DFT results

compound & symmetry & case & measured & theory & remark & result \\
\hline
LiCaSb & No. 62 & - & - & r2SCANh & - & V/N 24.6 A^3/atom \\
LiZnIn & P-6m2 & - & - & DFT-PBEsol & - & net spin moment 0.00 μB/atom \\
CsCl-type ScAg & - & +1% uniaxial strain along [001] & - & PET-OMAD-S (machine-learned potential) & - & wavenumber of the lowest-lying optical phonon at the Brillouin zone centre (negative if imaginary) 170.1 cm^-1 \\
MgSiF$_6$ & No. 225 & - & - & DFT-r2SCAN & - & net spin moment 0.00 μB/atom \\
Cu & - & - & bulk modulus 140 GPa (cold-drawn) & DFT-PBE & - & compression modulus 145 GPa \\
LaICl$_2$ & No. 11 & - & - & DFT-r2SCAN & - & ion-clamped dielectric constant 4.30 \\
KCuO & No. 139 & - & - & DFT-r2SCAN & - & O p-orbital contribution to the top of the valence band 46 %; Cu d character of the valence band edge 50 % \\
Mg2SF2 & P-3m1 & - & - & DFT-PBE & - & V/N 13.5 A^3/atom \\
Rb$_2$PdS$_3$ & No. 15 & - & - & DFT-HSE06 & - & computed E$_{gap}$ 1.98 eV \\
AgNbO$_3$ & No. 148 & - & AgNbO3 (Pbcm): band gap 2.8 eV (polycrystal, UV-vis absorption) & DFT-r2SCAN & - & computed smallest direct band-gap energy E$_g$,dir 2.76 eV \\
HfTiSi4 & P2/c & (001) surface, 6.0 Å film & - & DFT-PBEsol & - & workfunction 4.67 eV \\
CrAsSe & No. 198 & - & - & DFT-PBE & - & net spin moment 1.00 μB/atom \\
Ca$_2$RuBr$_6$ & No. 162 & - & - & DFT-r2SCAN & - & enthalpy of formation -1.49 eV per atom \\
ordered Sr$_{0.5}$Ca$_{0.5}$O & No. 123 & - & - & DFT (LDA) & - & compression modulus 115 GPa \\
BeAlAsTe & No. 156 & - & - & r2SCAN+rVV10 & - & net spin moment 0.00 μB/atom \\
PbF$_2$ & No. 186 & - & - & DFT-PBEsol & - & minimum principal strain per unit electric field along the polar axis 5.8 pC/N; k²_max (thickness-shear mode) 37.7 %; highest e$_{31}$,f of a substrate-clamped film 1.23 C/m2; maximum piezoelectric energy-harvesting FOM (e$_{31}$,f)²/(ε_0ε_r) 5.3 GPa \\
KPt$_2$Cd$_4$ & No. 123 & - & - & DFT-r2SCAN & - & V/N 25.0 A^3/atom \\
rock salt NaI & - & - & volume 33.90 Å³/atom (diffraction) & PET-OMAD-S (machine-learned potential) & - & V/N 32.9 A^3/atom \\
CaPt & No. 63 & - & - & DFT-r2SCAN & - & computed E$_{gap}$ 0.00 eV \\
orthorhombic CaPtH5 & #71 & - & - & DFT-r2SCAN & - & V/N 9.5 A^3/atom \\
Zn$_3$BeTe$_4$ & No. 121 & - & - & r2SCAN+rVV10 & - & total (electronic + ionic) dielectric constant 9.9 \\
ordered CsI$_{0.25}$Br$_{0.75}$ & No. 221 & - & - & DFT-PBEsol & - & G$_{VRH}$ 5.31 GPa; VRH Young's modulus 13.83 GPa; ΔE$_{mix}$ vs. Fm$\bar{3}$m CsI and Fm$\bar{3}$m CsBr 12.35 meV/atom; Poisson's ratio (Voigt–Reuss–Hill average) 0.303; polycrystalline longitudinal elastic wave velocity v$_l$ 2.227 km/s; polycrystalline transverse sound velocity 1.185 km/s \\
Au$_3$NbSe$_4$ & No. 215 & - & - & DFT-HSE06 & - & computed smallest direct band-gap energy E$_g$,dir 1.82 eV \\
SrS & No. 225 & on the lattice of CaS & - & DFT-PBEsol & - & average distance from each atom to its closest neighbor 2.821 Å; average distance from the Sr site to its 6 nearest neighbors 2.821 Å \\
δ-AuSn & - & +1% biaxial strain in the (11-20) plane & unstrained AuSn (P63/mmc): volume 22.35 Å³/atom (diffraction) & DFT-PBEsol & - & V/N 22.7 A^3/atom \\
Na$_2$LuScO$_4$ & No. 10 & - & - & DFT-HSE06 & - & total (electronic + ionic) dielectric constant 14.9 \\
Ba$_2$PdTiO$_6$ & No. 225 & - & - & DFT-HSE06 & - & computed smallest direct band-gap energy E$_g$,dir 2.09 eV \\
ordered Zr$_{0.5}$Ti$_{1.5}$As & No. 123 & - & - & DFT-r2SCAN & - & V/N 16.9 A^3/atom \\
ordered Mg$_{0.5}$Cd$_{0.5}$S$_{0.5}$Se$_{0.5}$ & No. 156 & - & - & SevenNet-0 (machine-learned potential) & - & compression modulus 45 GPa \\
ordered NbAs$_{0.5}$P$_{0.5}$ & No. 187 & - & - & DFT-PBEsol & without LO-TO splitting & maximum zone-center phonon frequency (no LO-TO splitting) 368 cm^-1 \\
EuZnSn & No. 186 & - & - & r2SCAN+rVV10 & - & largest atom-resolved magnetic moment 6.82 Bohr magnetons; saturation magnetisation μ_0M_s 1.12 T; unsigned degree of spin polarisation at E$_F$ 79 %; energy advantage of parallel spin alignment over the best alternative arrangement 13 meV per magnetic atom \\
NbRu$_2$Be & No. 225 & - & - & DFT-r2SCAN & - & mass per unit volume 9.34 g/cm³; cohesive energy of the solid 6.05 eV per atom; density of states at the Fermi level 0.69 per eV per atom \\